We ran GGA-PBEsol on WNiIr2 (Cmcm) and found that its volume per atom is 14 Å^3/atom.
We ran r²SCAN on SrPd2As2 (I4/mmm) and found that its volume per atom is 20 Å^3/atom.
In the lab, PdS (P42/m) shows a volume of 17.08 Å³/atom (diffraction). We ran r2SCAN+rVV10 on vysotskite (PdS) (P42/m) and found that its volume per atom is 17 Å^3/atom.
We ran r2SCAN+rVV10 on TlC2O2 (Fmm2) and found that its volume per atom is 16 Å^3/atom.
We ran r²SCAN on BeV2O6 (I4/mmm) and found that its volume per atom is 23 Å^3/atom.
When CaTiB4 (P6/mmm) is calculated with GGA-PBE, the volume per atom is 10 Å^3/atom.
When PtI2 (Im-3m) is calculated with r2SCAN+rVV10, the volume per atom is 36 Å^3/atom.
Measurements on ZnGeP2 (I-42d) find a volume of 20.05 Å³/atom (diffraction). We ran r²SCAN on chalcopyrite ZnGeP2 (I-42d) and found that its volume per atom is 20 Å^3/atom.